TaHf2Mo3Al2 (space group C2) by SevenNet-l3i5 (machine-learned potential) → V/N 17 Å^3/atom
SrAu4Sb (space group F-43m) by DFT-r2SCAN → V/N 22 Å^3/atom
Sc3VO4Br4 (space group Fmm2), at p = 1.5 GPa by CHGNet 0.3.0+D3(BJ) (machine-learned potential) → V/N 19 Å^3/atom
C4H14I2CoN2O6 (space group P21/c) by DFT-r2SCAN → V/N 12 Å^3/atom
Sc2RhPuO8 (space group Cmmm) by DFT-r2SCAN → V/N 12 Å^3/atom
MgHgSe2 (space group P-6m2) by DFT-PBEsol → V/N 26 Å^3/atom
La2Mg12Ga7 (space group P-3) by DFT-r2SCAN → V/N 22 Å^3/atom
Y2IrSi3 (space group Fmmm) by DFT-r2SCAN → V/N 19 Å^3/atom
tungsten dinitride (WN2) (space group Fd-3m) by DFT-r2SCAN → V/N 26 Å^3/atom [experiment: WN2 (R-3m): volume = 13.18 Å³/atom (diffraction)]
Tl6PuBr8 (space group P-31m) by r2SCAN+U → V/N 36 Å^3/atom
Ba2YZrO6 (space group C2/m), -2.4% biaxial strain in the (001) plane by DFT-r2SCAN → V/N 15 Å^3/atom
SrCaCoF6 (space group P-31c) by r2SCAN+U → V/N 16 Å^3/atom